How well do first-principles methods describe NaCl-type KI?

Lattice constant a. Calculations give 7.148 Å with AM05, 7.006 Å with r2SCAN+rVV10, 7.093 Å with r2SCANh, 7.052 Å with SCAN, 7.014 Å with DFT-PBEsol, 7.039 Å with r2SCAN-L, 7.182 Å with DFT-PBE, 7.025 Å with rev-vdW-DF2, 7.09 Å with r2SCAN0, 7.092 Å with DFT-r2SCAN, 6.818 Å with DFT (LDA), 7.147 Å with DFT-HSE06, 7.258 Å with B3LYP and 7.243 Å with BEEF-vdW. Experiment gives 7.07 Å (298 K).

Poisson's ratio. Calculations give 0.283 with optB88-vdW, 0.32 with PET-OMAD-S+D3(BJ) (machine-learned potential), 0.264 with TPSS, 0.282 with revPBE+D3, 0.277 with rev-vdW-DF2, 0.257 with RPBE, 0.275 with r2SCAN+D4, 0.27 with DFT-HSE06, 0.285 with DFT-PBEsol, 0.27 with PBE0, 0.274 with DFT-PBE, 0.28 with r2SCAN+rVV10, 0.302 with DFT (LDA) and 0.273 with DFT-r2SCAN. Experiment gives 0.289 (rock salt, single crystal, 295 K, Hill average of single-crystal constants, ultrasonic pulse) and 0.3.

Entropy at 300 K. Calculations give 101.5 J/(K mol KI) with DFT (LDA), 109.8 J/(K mol KI) with DFT-PBE, 106.8 J/(K mol KI) with DFT-PBEsol and 109.8 J/(K mol KI) with PET-OMAD-S (machine-learned potential). In the lab it is 106.3 J/(mol K) (standard entropy, 298.15 K, evaluated compilation).

Debye temperature. Calculations give 130 K with PBE0, 130 K with optB86b-vdW, 132 K with SCAN, 131 K with DFT-PBEsol, 130 K with DFT-HSE06, 131 K with optB88-vdW, 136.8 K with DFT-r2SCAN, 133 K with r2SCAN+rVV10, 142.1 K with DFT (LDA), 121 K with revPBE+D3, 126 K with PBE+D3, 133 K with HSEsol, 127.4 K with DFT-PBE and 136 K with LAK. In the lab it is 132 K (cubic), 131 K (NaCl structure, 298 K, from elastic constants) and 125.4 K (NaCl structure, from elastic constants).

Young's modulus. Calculations give 14.44 GPa with DFT-PBE, 17.3 GPa with SCAN, 14 GPa with AM05, 13.34 GPa with TPSS, 17.6 GPa with r2SCAN+D4, 15.2 GPa with DFT-HSE06, 19.22 GPa with DFT (LDA), 16.92 GPa with DFT-r2SCAN, 15.2 GPa with PBE0, 18.2 GPa with r2SCAN+D3, 17.3 GPa with rev-vdW-DF2, 15.8 GPa with vdW-DF-cx, 15.73 GPa with DFT-PBEsol and 16.8 GPa with r2SCAN0. In the lab it is 14 GPa, 15 GPa (polycrystal, 298 K) and 15.34 GPa (NaCl structure, polycrystal, 298 K, Voigt-Reuss-Hill average of single-crystal constants, from single-crystal elastic constants).

Transverse speed of sound. Calculations give 1.47 km/s with SCAN, 1.381 km/s with DFT-PBE, 1.384 km/s with DFT-PBEsol, 1.39 km/s with revPBE+D3, 1.423 km/s with PBE+D3(BJ), 1.3 km/s with PET-OMAD-S (machine-learned potential), 1.48 km/s with BEEF-vdW, 1.455 km/s with DFT (LDA), 1.465 km/s with DFT-r2SCAN, 1.359 km/s with PET-OMAD-S+D3(BJ) (machine-learned potential), 1.42 km/s with PBE+D3, 1.46 km/s with optB86b-vdW, 1.53 km/s with LAK and 1.41 km/s with vdW-DF-cx. Experiment gives 1.371 km/s (NaCl structure, polycrystal, derived from elastic constants and density, VRH average).

Thermal expansion at 300 K. Calculations give 38.99 10⁻⁶/K with PET-OMAD-S (machine-learned potential), 44.96 10⁻⁶/K with DFT-PBE, 33.27 10⁻⁶/K with DFT (LDA) and 40.85 10⁻⁶/K with DFT-PBEsol. Experiment gives 40.2 10⁻⁶/K (293 K), 40 10⁻⁶/K (300 K) and 43 10⁻⁶/K (313 K).

Formation energy. Calculations give -1.501 eV/atom with revPBE, -1.719 eV/atom with B3LYP, -1.623 eV/atom with SevenNet-0 (machine-learned potential), -1.506 eV/atom with RPBE, -1.503 eV/atom with DFT-PBE, -1.672 eV/atom with LAK, -1.71 eV/atom with DFT-r2SCAN, -1.616 eV/atom with HSEsol, -1.47 eV/atom with DFT-PBEsol, -1.646 eV/atom with PBE0, -1.827 eV/atom with DFT (LDA), -1.674 eV/atom with SCAN, -1.567 eV/atom with BEEF-vdW and -1.633 eV/atom with DFT-HSE06. Measurements give -327.9 kJ/mol, or -1.699 eV/atom (formation enthalpy, 298 K), -327.6 kJ/mol, or -1.698 eV/atom (formation enthalpy, NaCl type, 298 K) and -330 kJ/mol, or -1.7 eV/atom (formation enthalpy, 298 K, thermochemical table).

Volume. Calculations give 43.2 Å³/atom with r2SCAN+D3, 43.89 Å³/atom with LAK, 42.98 Å³/atom with r2SCAN+rVV10, 44.46 Å³/atom with MS2, 43.5 Å³/atom with revPBE+D3(BJ), 45.64 Å³/atom with DFT-HSE06, 44.6 Å³/atom with DFT-r2SCAN, 43.13 Å³/atom with DFT-PBEsol, 50.5 Å³/atom with revPBE, 42.48 Å³/atom with optB88-vdW, 45.61 Å³/atom with AM05, 44.55 Å³/atom with r2SCAN0, 43.88 Å³/atom with r2SCAN+D4 and 46.29 Å³/atom with DFT-PBE. In the lab it is 44.09 Å³/atom (diffraction).

Electron mass. Calculations give 0.322 m_e with optB88-vdW, 0.324 m_e with WC, 0.335 m_e with DFT-PBE, 0.336 m_e with r2SCAN+D3(BJ), 0.338 m_e with r2SCAN+D4, 0.3 m_e with DFT (LDA), 0.332 m_e with PBE+SOC, 0.328 m_e with PBE+D3(BJ), 0.338 m_e with SCAN, 0.341 m_e with DFT-r2SCAN, 0.362 m_e with RPBE, 0.321 m_e with DFT-PBEsol, 0.375 m_e with GLLB-SC and 0.34 m_e with r2SCAN+rVV10. In the lab it is 0.54 m_e (rock salt, polaron mass).